Simulation summary

tetragonal Ga$_{2}$AlPBi$_{2}$ (I-4m2) was studied in BLYP, where its calculated band-gap energy equals 0.00 eV.
Within HSE06, monoclinic Li$_{2}$Y$_{2}$PaS$_{6}$ (C2/m) is found to have a calculated band-gap energy of 1.74 eV.
Within r2SCAN+U, monoclinic LiCeO$_{2}$ (P2$_{1}$/c) is found to have a calculated band-gap energy of 1.39 eV.
HfZrSi2O8 (I-4m2) was studied in DSH, where its calculated band-gap energy equals 8.17 eV.
cubic MgZrCoIr (F-43m) was studied in r²SCAN, where its calculated band-gap energy equals 0.00 eV.
Within HSE06, the (100) surface of Cd5SSe4 (I-4) (4.8 Å film) is found to have a calculated band-gap energy of 2.57 eV.
Within r²SCAN, Ba2Sr2Mg3 (R-3m) is found to have a calculated band-gap energy of 0.00 eV.
Within LDA, tetragonal Cu$_{2}$CrS$_{4}$ (P-42m) is found to have a calculated band-gap energy of 0.22 eV.
Within HSE06, tetragonal Cu$_{2}$CdCl$_{4}$ (P-42m) is found to have a calculated band-gap energy of 2.47 eV.
Within HSE06, zirconolite (CaZrTi$_{2}$O$_{7}$) (C2/c) is found to have a calculated band-gap energy of 4.60 eV.
Within HSE06, cubic palladium diselenide (+1.8% shear strain between [110] and [001]) is found to have a calculated band-gap energy of 0.00 eV. In the lab, unstrained PdSe2 (layered pentagonal, Pbca) shows a band gap of 0.5 eV (optical transmission and reflection).
Within HSE06, BaCaAg2Bi2 (P-3m1) is found to have a calculated band-gap energy of 0.00 eV.